Simulation summary

At the r²SCAN+rVV10 level, Pr(NO3)3·6H2O [P-1] shows a cell volume per atom of 9.7 Å3/atom. Experimentally, it has a volume of 10.11 Å³/atom (100 K, diffraction).